Calculated properties

PbThI₆ (space group P3̄1c, #163) by r2SCAN+rVV10 shifted to the HSE06 gap => refractive index extrapolated to infinite wavelength 2.31, ion-clamped dielectric constant 5.34, real part of the complex refractive index at 589 nm 2.50, optical anisotropy Δn in the long-wavelength limit 0.010, birefringence value (Δn) at λ = 589 nm 0.027, Abbe value 8.3
CuWO₄ (space group P2₁/c, #14) by r2SCAN shifted to the HSE06 gap => refractive index extrapolated to infinite wavelength 2.61, ion-clamped dielectric constant 6.80, real part of the complex refractive index at 589 nm 2.91, optical anisotropy Δn in the long-wavelength limit 0.425, birefringence value (Δn) at λ = 589 nm 0.587, absorption threshold for vertical transitions at α = 1 μm⁻¹ 2.31 eV; vs measured: CuWO4 (P-1): electronic permittivity = 4.5 (along c, fit to index dispersion from interference fringes)
AcAs (space group Fm-3m) by r2SCAN+rVV10 shifted to the HSE06 gap => refractive index extrapolated to infinite wavelength 3.65, ion-clamped dielectric constant 13.3, real part of the complex refractive index at 589 nm 3.14, absorption threshold for vertical transitions at α = 1 μm⁻¹ 0.70 eV, computed absorption onset relative to the band gap 0.28 eV, absorption threshold for vertical transitions at α = 10 μm⁻¹ 1.00 eV
GaCrF5 (space group Immm) by r2SCAN+U shifted to the HSE06 gap => refractive index extrapolated to infinite wavelength 1.46, ion-clamped dielectric constant 2.13, real part of the complex refractive index at 589 nm 1.47, optical anisotropy Δn in the long-wavelength limit 0.009, birefringence value (Δn) at λ = 589 nm 0.008, Abbe value 75
Cs4SrCd3F12 (space group Im-3m) by r2SCAN shifted to the HSE06 gap => refractive index extrapolated to infinite wavelength 1.54, ion-clamped dielectric constant 2.38, real part of the complex refractive index at 589 nm 1.55, Abbe value 76, absorption threshold for vertical transitions at α = 1 μm⁻¹ 7.17 eV, computed absorption onset relative to the band gap 1.14 eV
Sr₂RhTeO₆ (space group C2/m, #12) by r2SCAN shifted to the HSE06 gap => refractive index extrapolated to infinite wavelength 2.09, ion-clamped dielectric constant 4.37, real part of the complex refractive index at 589 nm 2.18, optical anisotropy Δn in the long-wavelength limit 0.130, birefringence value (Δn) at λ = 589 nm 0.191, absorption threshold for vertical transitions at α = 1 μm⁻¹ 2.78 eV
CsBaVF₆ (space group Imma, #74) by r2SCAN+U shifted to the HSE06 gap => refractive index extrapolated to infinite wavelength 1.49, ion-clamped dielectric constant 2.22, real part of the complex refractive index at 589 nm 1.50, optical anisotropy Δn in the long-wavelength limit 0.037, birefringence value (Δn) at λ = 589 nm 0.039, Abbe value 78
Ba₄AsS₂Br (space group P2/m, #10) by r2SCAN+rVV10 shifted to the HSE06 gap => refractive index extrapolated to infinite wavelength 2.37, ion-clamped dielectric constant 5.61, real part of the complex refractive index at 589 nm 2.48, optical anisotropy Δn in the long-wavelength limit 0.071, birefringence value (Δn) at λ = 589 nm 0.217, absorption threshold for vertical transitions at α = 1 μm⁻¹ 1.13 eV
RbCu₂RhCl₈ (space group P3̄, #147) by r2SCAN+rVV10 shifted to the HSE06 gap => refractive index extrapolated to infinite wavelength 2.30, ion-clamped dielectric constant 5.31, real part of the complex refractive index at 589 nm 2.07, optical anisotropy Δn in the long-wavelength limit 0.093, birefringence value (Δn) at λ = 589 nm 0.260, absorption threshold for vertical transitions at α = 1 μm⁻¹ 1.86 eV
CuAl₅Te₈ (space group P4̄2m, #111) by r2SCAN+rVV10 shifted to the HSE06 gap => refractive index extrapolated to infinite wavelength 2.76, ion-clamped dielectric constant 7.62, real part of the complex refractive index at 589 nm 3.10, optical anisotropy Δn in the long-wavelength limit 0.078, birefringence value (Δn) at λ = 589 nm 0.138, absorption threshold for vertical transitions at α = 1 μm⁻¹ 2.09 eV
Li2AgNbS4 (space group Pmn21) by r2SCAN shifted to the HSE06 gap => refractive index extrapolated to infinite wavelength 2.41, ion-clamped dielectric constant 5.82, real part of the complex refractive index at 589 nm 2.66, optical anisotropy Δn in the long-wavelength limit 0.160, birefringence value (Δn) at λ = 589 nm 0.270, Abbe value 5.9
Rb₄US₅ (space group I4, #79) by r2SCAN shifted to the HSE06 gap with spin–orbit coupling => refractive index extrapolated to infinite wavelength 2.06, ion-clamped dielectric constant 4.25, real part of the complex refractive index at 589 nm 2.34, optical anisotropy Δn in the long-wavelength limit 0.119, birefringence value (Δn) at λ = 589 nm 0.233, absorption threshold for vertical transitions at α = 1 μm⁻¹ 2.15 eV
Cs₂CuFe₃F₁₂ (space group P1̄, #2) by r2SCAN+U shifted to the HSE06 gap => refractive index extrapolated to infinite wavelength 1.62, ion-clamped dielectric constant 2.61, real part of the complex refractive index at 589 nm 1.64, optical anisotropy Δn in the long-wavelength limit 0.093, birefringence value (Δn) at λ = 589 nm 0.089, absorption threshold for vertical transitions at α = 1 μm⁻¹ 1.23 eV
CaTaO2N (space group P21/c) by r2SCAN shifted to the HSE06 gap => refractive index extrapolated to infinite wavelength 2.49, ion-clamped dielectric constant 6.20, real part of the complex refractive index at 589 nm 2.70, optical anisotropy Δn in the long-wavelength limit 0.350, birefringence value (Δn) at λ = 589 nm 0.497, absorption threshold for vertical transitions at α = 1 μm⁻¹ 2.52 eV
LaZn₃As₃ (space group R3̄, #148) by r2SCAN shifted to the HSE06 gap => refractive index extrapolated to infinite wavelength 3.47, ion-clamped dielectric constant 12.1, real part of the complex refractive index at 589 nm 4.63, optical anisotropy Δn in the long-wavelength limit 0.107, birefringence value (Δn) at λ = 589 nm 0.574, absorption threshold for vertical transitions at α = 1 μm⁻¹ 1.80 eV
NaTbO₂ (space group I4₁/amd, #141) by r2SCAN shifted to the HSE06 gap => refractive index extrapolated to infinite wavelength 1.83, ion-clamped dielectric constant 3.36, real part of the complex refractive index at 589 nm 1.86, optical anisotropy Δn in the long-wavelength limit 0.032, birefringence value (Δn) at λ = 589 nm 0.033, Abbe value 40